- (O₂)RuF₅ [Immm, #71]: r2SCAN+rVV10 states at the Fermi level per eV per atom of its element (Ru 4d) 0.072, states at the Fermi level per eV per atom of its element (O 2p) 1.31, states at the Fermi level per eV per atom of its element (F 2p) 0.007
- La₅AgS₈ [I4̄, #82]: r²SCAN powder d 5.52 pm/V, largest d with pump and harmonic polarised alike 7.54 pm/V, Miller ratio 0.021 pm/V
- L21 YPd₂Sn, at 10 GPa: SOGGA volume 17.4 Å³/atom; vs measured: YPd2Sn (Fm-3m) at ambient pressure: volume = 18.81 Å³/atom (diffraction)
- euclase (BeAlSiO₄(OH)): r2SCAN0 calculated band gap 8.85 eV
- Sr₂OTe [P4/nmm, #129]: HSE06 (remark: doubtful: two programs disagree under PBEsol) formation energy -2.37 eV/atom
- rhombohedral Ni₃Se₂(011̄2)/tetragonal SrO₂(001) interface: r2SCAN+rVV10 (remark: this method failed a lab check: work of separation) work of separation 0.30 J/m²
- La9ScIn2 [P4/mmm]: r²SCAN field gradient Vzz (Sc) -0.52 ×10²¹ V/m², field gradient's asymmetry (Sc) 0.00, quadrupole coupling size (Sc) 2.76 MHz, highest NQR line (Sc) 0.592 MHz, field gradient Vzz (In) 1.70 ×10²¹ V/m², field gradient's asymmetry (In) 0.00
- Ti₃Nb₂Ru₅ [P4/mmm, #123], (101) face, 9.0 Å film: vdW-DF3-opt2 density of states within about 0.2 eV of the Fermi level 0.746 states/eV per atom
- hexagonal NbB₂(112̄0)/monoclinic HfO₂(101̄) interface: r2SCAN+rVV10 (remark: this method failed a lab check: work of separation) work of separation 2.35 J/m²
- BaSrAl₄O₈ [Imm2, #44]: HSE06 calculated least direct gap 6.43 eV, calculated band gap with spin-orbit coupling 6.13 eV
- NiCu₂Sn₄ [R3̄m, #166], (0001) face, 8.8 Å film: r2SCAN+rVV10 density of states within about 0.2 eV of the Fermi level 0.620 states/eV per atom
- Gd₃Co₁₁B₄ [P6/mmm, #191]: r²SCAN formation energy -0.26 eV/atom